First-principles data

calomel (mercury(I) chloride); HSE06+D3 (remark: without LO-TO splitting); ω_max(Γ): 277 cm-1 [measured: highest zone-centre phonon 279 cm⁻¹ (Raman and infrared spectroscopy)]
MoTi (Pm-3m); HSEsol; volume: 15.1 Å3/atom
MgV₄O₈F₄ (P1); hybrid DFT (HSE06); calculated direct band gap: 2.46 eV
CrSnO₂ (R-3m), temperature: 300; DFT (r2SCAN); fractional four-phonon contribution to the inverse lifetime of heat-carrying phonons at 300 K from Boltzmann transport theory at the r2SCAN level: 16.2 %; thermal-conductivity-weighted median phonon mean free path at 300 K from r2SCAN BTE calculations: 32.4 nm
La2Pd2SbP (P-6m2); DFT (r2SCAN); bulk resistivity times mean free path along the axis where the product is largest: 375 ×10⁻¹⁶ Ω m²
sulvanite Cu3NbSe4 (P-43m); DFT (r2SCAN); powder SHG coefficient: 9.36 pm/V; maximum SHG coefficient d for parallel pump and harmonic polarizations: 12.8 pm/V; refractive index: 2.635; Miller's delta: 0.045 pm/V
(11-20)-oriented Y₂Ga₂Se surface (R-3m), 8.2 Å film; r2SCAN-L (remark: doubtful: it includes the strain energy of another functional's geometry); surface energy per unit area: 1.18 J m-2
AlN (10-10)/CaGa₂As₂ (10-14) interface; r2SCAN+rVV10; separation work: 1.19 J m-2; minimum distance across the interface d_min: 2.00 Å; interfacial dipole: 0.210 eV
BaSrNi₂As₄ (Amm2); DFT (r2SCAN); ε1 at 633 nm: -0.70; imaginary part of the relative permittivity at 633 nm: 13
HgCd₂SSe₂ (Imm2); HISS+SOC; calculated minimum direct band gap: 1.355 eV; reciprocal of the direction-averaged inverse hole effective mass: 0.254 mₑ
Hg3MgS4 (Amm2); SOGGA11 (remark: without LO-TO splitting); ω_max(Γ): 291 cm-1
NiGaAl (F-43m); hybrid DFT (HSE06); formation energy per atom: -0.43 eV/atom